cubic BaF$_{2}$, at a pressure of 12 GPa by HSE06@PBE => calculated direct band gap 9.607 eV [measured: BaF2 (fluorite, Fm-3m) at ambient pressure: smallest direct gap 11.0 eV (single crystal, Γ15-Γ1 interband transition, above exciton peak, reflection spectra)]
stishovite (SiO$_{2}$) (#136), at a pressure of 8 GPa by HSE06@PBE => calculated direct band gap 7.982 eV [measured: SiO2 (P42/mnm) at ambient pressure: optical gap 8.75 eV (single crystal, 290 K, optical absorption threshold)]
rhombohedral NaBiS$_{2}$ (#166), -1.5% (0001) biaxial strain, out-of-plane dimension fixed by GLLB-SC => calculated direct band gap 3.004 eV [measured: NaBiS2 (alloy, Fm-3m): band gap 1.4 eV (nanostructure, optical absorption)]
cubic CdTe (#216) by HSE06 => calculated direct band gap 1.439 eV [measured: band gap 1.44 eV (β, 300 K)]
cubic CaCl$_{2}$ (#225) by PBEsol => calculated direct band gap 4.704 eV [measured: CaCl2 (Pnnm): band gap 10.5 eV (single crystal, XPS and quantum yield)]
Sb$_{2}$Se$_{2}$Te, two-dimensional structure, +1.5% in-plane uniaxial strain perpendicular to the shortest lattice vector by PBE => calculated direct band gap 1.010 eV
rock-salt NaCl (#225) by r²SCAN => calculated direct band gap 5.945 eV [measured: band gap 9.0 eV (approximate value)]
tetragonal Zn$_{2}$STe (#115) by HSE06 => calculated direct band gap 1.925 eV
trigonal AlB$_{2}$N$_{2}$P (#156), -1% equibiaxial strain in (0001) by HSEsol => calculated direct band gap 2.430 eV
trigonal WMoSTe$_{3}$ (#156), +1% uniaxial strain parallel to [1-100] by HSE06@PBE => calculated direct band gap 1.088 eV
tetragonal InBN$_{2}$ (#115) by GW (G0W0 from PBE) => calculated direct band gap 1.591 eV
trigonal GaAlN$_{2}$ (#156), +2% equibiaxial strain in (11-20) by r²SCAN => calculated direct band gap 2.993 eV
SnPbF$_{8}$, two-dimensional structure by PW91 => calculated direct band gap 2.538 eV
zinc-blende BP (F-43m), -0.75% uniaxial strain along [111] by GW (G0W0 from PBE) => calculated direct band gap 4.242 eV [measured: BP (F-43m): smallest direct gap 4.25 eV (film, photo- and electroreflectance)]
half-Heusler TiCoSb, +2.4% (001) biaxial strain, out-of-plane dimension fixed by HSE06 => calculated direct band gap 2.378 eV
trigonal In$_{2}$GaN$_{3}$ (#164), using the Sc$_{2}$GaN$_{3}$ cell parameters by PBEsol => calculated direct band gap 1.460 eV